Calculated properties

| Crystal | Symmetry | System | Theory | Surface ionization potential [eV] | measured |
|---|---|---|---|---|---|
| ordered Hg$_{0.25}$Zn$_{0.75}$Se | Pmn2$_1$ | (100) face, Se termination above 2 Zn, from the bulk band edges | HSE06 | 6.09 | - |
| BeZn$_2$Te$_3$ | Imm2 | (100) face, film thickness 8.4 Å | HSE12 | 5.93 | - |
| BaCdSbF | P4/nmm | (101) face, Ba termination above CdF, from the bulk band edges | HSE06 | 2.79 | - |
| Mg$_2$Ga$_2$Se$_5$ | P$\bar{3}$m1 | (0001) face | r²SCAN+rVV10 | 5.30 | - |
| YAG (Y3Al5O12) | Ia-3d | (100) surface, ending in half a plane of YAl over 2 O, from the bulk band edges | r²SCAN | 6.89 | - |
| Gd$_2$Ti$_2$O$_7$ (gadolinium titanate) | C2/m | (110) face, O termination above O and Gd, from the bulk band edges | HSE06 | 7.80 | - |
| Ag$_3$Hg$_2$In$_3$Te$_8$ | P$\bar{4}$ | (001) face, half a plane of Hg termination above 2 Te, from the bulk band edges | r²SCAN+rVV10 | 4.90 | - |
| α-BaCu$_2$S$_2$ | - | (210) face, S termination above S and Ba, from the bulk band edges | r²SCAN | 4.17 | - |
| Ti$_2$TcO$_6$ | C2/m | (001) face | r²SCAN | 6.23 | - |
| C$_{24}$H$_{26}$Cd$_2$N$_4$O$_{10}$ | P$\bar{1}$ | (010) face, H (out of HO) termination above H (out of CH$_2$O$_2$), CH (out of CH$_2$), H (out of CH$_2$), Cd, CHO$_2$ (out of CH$_2$O$_2$), O (out of HO) and HN, from the bulk band edges | HSE06 | 6.25 | - |
| SrTiO3 | Imma | (101) surface, ending in O over Ti2O2, from the bulk band edges | HSE06 | 7.21 | SrTiO3 (cubic perovskite, Pm-3m): surface ionisation energy = 7.5 eV ((001) face, photoelectron spectroscopy) |
| SrRuO$_3$ (SRO) | P2$_1$/m | (100) face, O termination above Sr, from the bulk band edges | HSE06 | 5.49 | - |
| AlVO4 | I-4 | (100) surface, ending in half a plane of O over O, from the bulk band edges | HSE06 | 9.66 | - |
| SrSn2Se3 | Immm | (101) surface, ending in half a plane of SrSe over SnSe, from the bulk band edges | HSE06 | 3.76 | - |
| BaGa2As2 | P21/c | (100) surface, ending in Ba over As, from the bulk band edges | r²SCAN+rVV10 | 2.81 | - |
| ordered SnTe$_{0.2}$Se$_{0.8}$ | I4 | (130) face, Sn$_5$TeSe$_4$ termination above Sn$_5$TeSe$_4$, from the bulk band edges | r²SCAN+rVV10 | 4.20 | - |
| MgZn$_2$S$_2$Te | Imm2 | (010) face, film thickness 10.2 Å | r²SCAN | 5.26 | - |
| Ba$_2$TaO$_5$ | Pnma | (001) face, Ba termination above O, from the bulk band edges | HSE06 | 5.08 | - |
| ordered Mg$_{0.75}$Zn$_{0.25}$O | Pmmm | (102) face, Mg$_3$ZnO$_4$ termination above Mg$_3$ZnO$_4$, from the bulk band edges | r²SCAN | 4.94 | - |
| BaZrO3 | Imma | (001) surface, ending in half a plane of O over BaZrO, from the bulk band edges | HSE06 | 6.98 | - |
| CoTiN2 | I-42d | (110) surface | r²SCAN | 3.64 | - |
| ordered Cd$_{0.2}$Zn$_{0.8}$Se$_{0.6}$Te$_{0.4}$ | Imm2 | (010) face, film thickness 6.3 Å | N12-SX | 5.34 | - |
| CsO4Br | I41/amd | (001) surface, 7.4 Å film | HSE12s | 8.94 | - |
| SrCaGe | F-43m | (110) surface, 10.4 Å film | HSE06 | 3.24 | - |